evGW0@r2SCAN run on SrH₂CdO₂Cl₂ [P3m1] finished: theoretical VBM–CBM gap = 5.58 eV
HSE run on C₁₃H₁₅N₃S [Cc] finished: theoretical VBM–CBM gap = 3.59 eV
HSEsol run on Al₆P₃As₂Sb [Pmm2], on the lattice of Ga6P3As2Sb finished: theoretical VBM–CBM gap = 1.24 eV
HSE run on Na₂RaSiS₄ [I-42m] finished: theoretical VBM–CBM gap = 4.09 eV
HSE run on Cs2OsBr2F4 [Fmmm] finished: theoretical VBM–CBM gap = 1.91 eV
MS-PBEl run on Ti₃VO₈ [Immm] finished: theoretical VBM–CBM gap = 0.46 eV
r2SCAN+rVV10 run on CdI2-type titanium(IV) telluride finished: theoretical VBM–CBM gap = 0.00 eV; vs observed: band gap = 0 eV (metallic, no gap)
HSE06+D3(BJ) run on ordered In₀.₈₇₅Ga₀.₁₂₅Se₀.₅S₀.₅ [P3m1], +1.5% biaxial strain in the (0001) plane finished: theoretical VBM–CBM gap = 1.12 eV